Computed values

SevenNet-l3i5 (machine-learned potential) gives LiCu3 (space group Pm-3m) a bulk modulus of 104 GPa. r2SCAN+rVV10 predicts that Pt(NO3)2 (space group P21/c) has a bulk modulus of 35 GPa. DFT-r2SCAN gives Ga6La2Ca (space group #191) a bulk modulus of 66 GPa. DFT-r2SCAN gives ZnMg31O32 (space group #221) a bulk modulus of 168 GPa. DFT-r2SCAN predicts that TiTaN (space group P3m1) has a bulk modulus of 249 GPa. DFT-r2SCAN predicts that Bi4AgAu (space group #123) has a bulk modulus of 66 GPa. DFT-PBEsol predicts that Na3Cs3As2 (space group #166) has a bulk modulus of 12 GPa. DFT-r2SCAN predicts that FeTm2C4 (space group #72) has a bulk modulus of 163 GPa. DFT-r2SCAN predicts that Sr2RhPdAl4 (space group Amm2) has a bulk modulus of 58 GPa. DFT-r2SCAN predicts that MgWO4 (magnesium wolframate) (space group #13) has a bulk modulus of 131 GPa. In experiments on MgWO4 (P2/c), the bulk modulus is 160 GPa (wolframite, powder, high-pressure x-ray diffraction). r2SCAN+U predicts that NiNb3P6O24 (space group #1) has a bulk modulus of 56 GPa. DFT-r2SCAN predicts that Ba6IrIn2 (space group P21/c) has a bulk modulus of 15 GPa.